Computed values

formula, space group, case, functional, remark, result, experimental value
Eu2C6HS, P3m1, -, r²SCAN, -, calculated density 5.21 g cm⁻³; energy above the lowest-energy combination of other phases 28 meV atom⁻¹; cohesive energy Ec 6.14 eV/atom; density of states at the Fermi level 0.18 per eV per atom, -
delafossite ScCuO2, R-3m, +2% biaxial strain in the (10-10) plane, PBEsol, -, minimum optical phonon frequency ω_min at the Γ point (imaginary modes negative) 134.5 cm^-1; in-plane (⊥ c) lattice thermal conductivity at 300 K 15.43 W/m·K, -
O1-NiO₂, No. 164, +0.5% (0001) biaxial strain, LDA, -, calculated minimum vertical band gap 0.914 eV, -
YP5, P21/m, -, r²SCAN, -, heat of formation -0.66 eV/atom, -
HgLi₂SiTe₄, No. 82, -, HSE06, -, "calculated smallest direct band-gap energy Eg,dir 2.49 eV; calculated density 5.05 g cm⁻³; energy above the lowest-energy combination of other phases -8 meV atom⁻¹", -
AlFeBaSe₄, No. 2, -, r2SCAN+rVV10, -, "calculated smallest direct band-gap energy Eg,dir 1.37 eV", -
Cs6In2Pb3Sn4, P1, -, r²SCAN, -, calculated density 4.59 g cm⁻³; energy above the lowest-energy combination of other phases 28 meV atom⁻¹; cohesive energy Ec 2.37 eV/atom, -
Fe3Co2, R-3m, "double counting: fixed, kelvin: 600", "PBEsol+DMFT at 600 K with a fixed double counting, paramagnetic", -, band gap of the paramagnetic state from DMFT 0.0 eV; largest long-lived local moment along one axis in paramagnetic DMFT 2.2 μ_B; largest equal-time local moment along one axis in DMFT 2.58 μ_B, -
Be₄ZnSe₅, No. 119, "temperature: 300, bands: hse06, carriers: holes, doping: 19", "AMSET (r2SCAN's bands fitted to HSE06's, with spin-orbit coupling)", -, p-type carrier mobility at 300 K computed with AMSET 79 cm² V⁻¹ s⁻¹; hole mobility μh at 300 K along the second-highest-mobility axis (AMSET) 87 cm² V⁻¹ s⁻¹; fraction of hole scattering due to polar phonons in the pure crystal at 300 K 87 %; polar optical phonon scattering rate of holes in the pure crystal at 300 K 29.7 per ps; hole mobility at p = 10¹⁹ cm⁻³ and 300 K (AMSET) 47 cm² V⁻¹ s⁻¹; p-type conductivity at p = 10¹⁹ cm⁻³ and 300 K (AMSET) 75 S/cm, -
Li2SrGeO4, Ama2, -, HSE06, -, "calculated smallest direct band-gap energy Eg,dir 5.73 eV; calculated density 4.11 g cm⁻³; energy above the lowest-energy combination of other phases 21 meV atom⁻¹", -
AlMg, No. 227, -, PBEsol, without LO-TO splitting, highest optical phonon frequency at Γ 267 cm^-1, -
SnAuMg, No. 186, -, PBE, -, volume per atom 23.0 Å^3/atom, SnAuMg (F-43m): volume 21.95 Å³/atom (diffraction)
TaWC, P3m1, -, PET-MAD-S 1.6 (machine-learned potential), -, minimum optical phonon frequency ω_min at the Γ point (imaginary modes negative) 104.2 cm^-1, -
Sn₃GeS₈, No. 10, "sheet, 1-layer-thick film", r2SCAN+D3(BJ), -, cleavage energy Ecl 0.29 J m⁻², -
ScF₃, No. 227, -, PET-OMAD, -, (∂P/∂T)_V at 300 K (MLIP) -0.48 MPa/K, -
SnIn₄TeI₄, No. 79, -, r2SCAN+rVV10, -, "calculated smallest direct band-gap energy Eg,dir 1.17 eV", -